According to r²SCAN+rVV10, CoSi(100) on a GeAsSe(001) substrate (remark: this method failed a lab check: work of separation) has an ideal work of separation of 0.769 J/m^2.

According to PBEsol, tetragonal ordered In0.75Ga0.25Sb (P-4m2) has a lowest optical phonon frequency at Γ (imaginary shown as negative) of 34.49 cm^-1, a lattice thermal conductivity (κxx + κyy + κzz)/3 at 300 K of 9.743 W/(m K), a lattice thermal conductivity perpendicular to the c axis at 300 K of 10.20 W/(m K), a c-axis component of the lattice thermal conductivity tensor at 300 K of 8.829 W/(m K) and a mean phonon thermal conductivity κph at 300 K, excluding phonon-isotope scattering of 9.810 W/(m K).

At the r2SCAN level, the 193Ir Mössbauer spectrum of Mg4Ir2Au (I4/mmm) shows an iridium isomer shift referenced to metallic iridium of -0.11 mm/s.

According to PET-MAD-S 1.6 (machine-learned potential), Ti2Nb3N5 (C2/m) has a lowest optical phonon frequency at Γ (imaginary shown as negative) of -147.7 cm^-1.

At the r2SCAN level, rhombohedral ordered Sn0.5Ge0.25Si0.25 (R-3m) (-1.2% equibiaxial strain in (11-20)) shows an electronic density of states near the Fermi level (within about 0.2 eV) of 0.112 states/eV per atom and an average in-plane normal stress (+ tensile, − compressive) of -1.306 GPa.

According to r²SCAN+rVV10, K2Ac2NpS6 (C2/m) has a Js of 0.10 T.

According to r²SCAN+rVV10 shifted to the HSE06 gap, SrLaAsO (Pmc21) has a calculated absorption threshold measured from the band-gap energy of 0.15 eV, a direct absorption onset at α = 10 μm⁻¹ of 2.48 eV, a direct optical absorption coefficient α at λ = 589 nm of 5.9 per μm and a η_max of an ideal 0.5 μm thick solar cell (direct transitions only) of 25.1 %.

According to r2SCAN, rhombohedral ReLiF6 (R-3) has an average volume per atom of 12.6 Å^3/atom.

At the r2SCAN level, tetragonal Sn3Pd4MgBa2 (P-4m2) shows a N_5d(EF) of Ba in states/(eV·Ba atom) of 0.68, a N_4d(EF) of Pd in states/(eV·Pd atom) of 0.28, a N_5s(EF) of Sn in states/(eV·Sn atom) of 0.040 and a N_5p(EF) of Sn in states/(eV·Sn atom) of 0.90.

At the vdW-DF-cx level, Cs2AsCl5 (I4mm) shows a calculated bandgap of 3.00 eV.

At the MACE-MPA-0 (machine-learned potential) level, rhombohedral SrB2SiO6 (R-3) (in the unit cell of CaB2SiO6) (remark: without LO-TO splitting) shows an ω_max(Γ) of 1270 cm^-1.

At the r2SCAN level, a (010)-oriented surface of orthorhombic cesium tetrafluoroantimonate (CsSbF4) (Pbam) (2 F termination above half a layer of Sb and 2 F) shows a surface energy γ of 0.15 J/m^2.

According to vdW-DF-cx, hexagonal CaBaNH (P6_3mc) (+2.4% axial strain along [0001] at fixed cross-section) has an electron effective mass of 3.00 mₑ.

At the r2SCAN level, monoclinic Au4HfSc (C2/m) shows a ΔHf of -0.77 eV atom⁻¹.

According to r²SCAN with HSE06 band edges, Mg on Cu's site in SrCuSbOSe2 (P21/m) has a (+/-) transition level above the valence band of 1.49 eV and a (+/-) transition level below the conduction band of 0.37 eV.

At the r²SCAN+rVV10 level, monoclinic La3Ge3Cl2 (C2/m) shows a R(450 nm) of 39 %, a R(550 nm) of 38 %, a R(633 nm) of 36 % and a R(650 nm) of 35 %.

According to r²SCAN+rVV10, amorphous 38.3CaO·18.5Al2O3·36.8SiO2·6.5MgO (remark: a learned potential made the glass) has a harmonic heat capacity at 500 K of 0.939 J g⁻¹ K⁻¹ and a harmonic heat capacity at 600 K of 0.985 J g⁻¹ K⁻¹.

At the PBEsol level, monoclinic NaK3N4Cl2 (Cm) shows a ΔHf of -0.84 eV atom⁻¹.

According to r2SCAN, cubic Ag7Pd (Fm-3m) has a temperature coefficient of resistivity at 300 K of 0.35 % per K, a specific electrical resistance at 77 K of 0.41 μΩ·cm, a 300 K resistivity of a 8 nm line along the most conductive of the three axes of 20 μΩ·cm, a current-weighted carrier mean free path ℓ (300 K) of 66 nm, a Drude lifetime τD at T = 300 K of 50 fs and an electronic thermal conductivity from the Wiedemann–Franz law at 300 K of 330 W/(m K).

At the rev-vdW-DF2 level, tetragonal lead monosulfide (PbS) (I4/mmm) shows an average volume per atom of 26.5 Å^3/atom. Measurements on PbS (Fm-3m) find a volume of 25.86 Å³/atom (120 K, diffraction).

At the r²SCAN+rVV10 level, orthorhombic Bi4In3Ba2 (Cmce) shows a DOS-weighted average of E − EF over occupied Bi 6s states of -11.02 eV, a Bi 6p orbital occupancy per atom of 3.7 and a DOS-weighted average of E − EF over occupied Bi 6p states of -2.63 eV.

At the r²SCAN+U ΔSCF, scaled to measurement level, monoclinic Al2Sr3P4 (C2/c) shows an estimated E_abs (Ce³⁺, lowest 4f→5d) of 2.02 eV.

According to r2SCAN, orthorhombic CuPd6Fe5 (Immm) has a density of states at the Fermi level of 0.48 per eV per atom.

According to r2SCAN, tetragonal ordered ZnZr0.5Ti0.5 (P4mm) (in the unit cell of Mg2ZrTi) has an average nearest-neighbour interatomic distance of 2.987 Å and a Zn-site bond length averaged over the 12 nearest neighbours of 3.145 Å.